When NiCr₂V₃P₆O₂₄ [P1, #1] is calculated with r²SCAN+U shifted to the HSE06 gap, the n_∞ is 1.90, the optical permittivity ε_opt is 3.61, the index of refraction at 589 nm is 1.87, the zero-frequency electronic birefringence Δn(0) is 0.027, the refractive-index anisotropy at 589 nm is 0.318 and the energy at which direct absorption first reaches 1 per micrometre is 1.79 eV.

We ran r²SCAN on Co₂Nb₂Y [I4/mmm, #139] and found that its magnetic moment is 0.00 Bohr magnetons per atom.

When a B_Si-v_Si pair in zinc-blende Si₀.₅Ge₀.₅ [F4̄3m, #216] (atomically ordered alloy) is calculated with HSE (remark: B_Si–v_Si(-3) can rearrange into a lower defect; B_Si–v_Si can rearrange into a lower defect; another spin is within 0.1 eV), the μ_spin(q = -3) is 0 μ_B.

We ran r²SCAN on Rh3Sb2As2 [P21/c] and found that its size of the As NMR quadrupolar coupling C_Q is 123 MHz and its frequency of the uppermost As NQR line is 64.4 MHz.

We ran r²SCAN with HSE06 band edges on a Cl_O center in wakefieldite (yttrium vanadate) (defect formation energy minimized over growth conditions) (remark: further charges may be stable) and found that its energy of defect formation with the Fermi level at the gap centre is 1.06 eV.

When BiSnPt₂ [P6̄m2, #187] is calculated with r²SCAN with the coupling to phonons, the r2SCAN Sommerfeld coefficient is 4.98 mJ/(mol K²).

We ran HSE on KO₂Cl [C2/c, #15] and found that its heat of formation is -0.66 eV atom⁻¹.

We ran r²SCAN on Rh₃MgLa₂Ge₄ [P4̄m2, #115] and found that its worst-axis resistivity scaling figure of merit ρ_0 × λ is 37.6 ×10⁻¹⁶ Ω m².

When V₃CrSe₆ [P1̄, #2] is calculated with HSE, the calculated E_gap is 0.33 eV.

When AuCuF₆ [P2₁/c, #14] is calculated with r²SCAN+U, the E_hull is 34 meV/atom, the calculated density is 5.84 g cm⁻³ and the DFT+SOC formation energy is -1.382 eV atom⁻¹.

When HfPbS₃ [Pnma, #62] is calculated with HSE06 with spin–orbit coupling, the S_undoped(900 K) is -228 μV/K.

When a Fe₃Ca electrode on amorphous ZrO₂ is calculated with r²SCAN (remark: a learned potential made the glass), the work function of the separated electrode is 2.89 eV and the unrelaxed work of separation is 2.77 J/m².

We ran r²SCAN on ScIrSi2 [Pnma] and found that its heat of formation is -0.94 eV atom⁻¹.

We ran r²SCAN on a v_S⁰ center in alpha-anhydrous magnesium sulfate (S-rich regime) and found that its net magnetic moment change Δμ is 0.0 μ_B.

When a Li_Cd center in Cd₂K₃SbO₆ [C2/m, #12] (defect formation energy minimized over growth conditions) is calculated with r²SCAN with HSE06 band edges (remark: further charges may be stable), the formation energy E_f of the defect with charge +1 for a Fermi level at the top of the valence band is 1.62 eV, the formation energy E_f of the defect with charge 0 for a Fermi level at the top of the valence band is 1.44 eV and the formation energy E_f of the defect with charge -1 for a Fermi level at the top of the valence band is 2.43 eV.

When a v_F center in SnYF₇ [P2₁/c, #14] (Wyckoff 4e, fractional coordinates (0.48, 0.23, 0.36), defect formation energy minimized over allowed chemical potentials) is calculated with r²SCAN with HSE06 band edges, the energy of defect formation with the Fermi level at the gap centre is 0.47 eV.

We ran PBEsol+DMFT at 600 K with U = 4 eV, J = 0 eV and a fixed double counting on NbC₆ [R3̄m, #166] (u: 4.0, j: 0.0, double counting: fixed, bands: pbesol, kelvin: 600) and found that its DMFT magnetic-ion character of the band-edge states (lesser of the two edge values, 0 if there is no gap or a broad band defines it) is 0.00 %.

When B6As [R-3m] (at 600 K) is calculated with r²SCAN, the cubic force at classical thermal amplitudes (% of harmonic) is 17, the four-phonon share of heat-carrying phonon scattering in per cent is 3 and the percentage of lattice thermal conductivity from wave-like tunnelling is 1.

When the (001) surface of Ag(AsF6)F [Pnma] (ending in 2 F (out of AsF2) over F, As (out of AsF2) and F) is calculated with r²SCAN, the empty surface state depth below E_C is 0.55 eV and the scalar surface stress ½ Tr f (positive if tensile) is 0.6 N/m.

We ran r²SCAN on Ga₉Fe₃Y₂ [Cmcm, #63] and found that its mean atomic volume is 16.2 Å³/atom.

When the PdSc₂Si₂(100) surface [P4/mbm, #127] (6.3 Å thick film) is calculated with GGA-PBEsol, the E_vac − E_F is 3.73 eV.

When Zn₃Ge₅ [R3̄m, #166] is calculated with MACE-MPA-0 (machine-learned potential) (remark: doubtful: it relaxed to a cell whose proportions differ from the given one's by over 8%), the heat of formation is 0.22 eV atom⁻¹.

We ran r²SCAN+rVV10 on Sn₂Cd₂Sb₃As [C2, #5] and found that its mean net atomic charge of Cd from Bader analysis is 0.39 e, its mean net atomic charge of Sn from Bader analysis is 0.50 e, its mean net atomic charge of Sb from Bader analysis is -0.37 e and its mean net atomic charge of As from Bader analysis is -0.67 e.

We ran r²SCAN+rVV10 on chalcopyrite cadmium germanium diphosphide and found that its calculated E_gap is 1.31 eV. As measured, it has a band gap of 1.8 eV.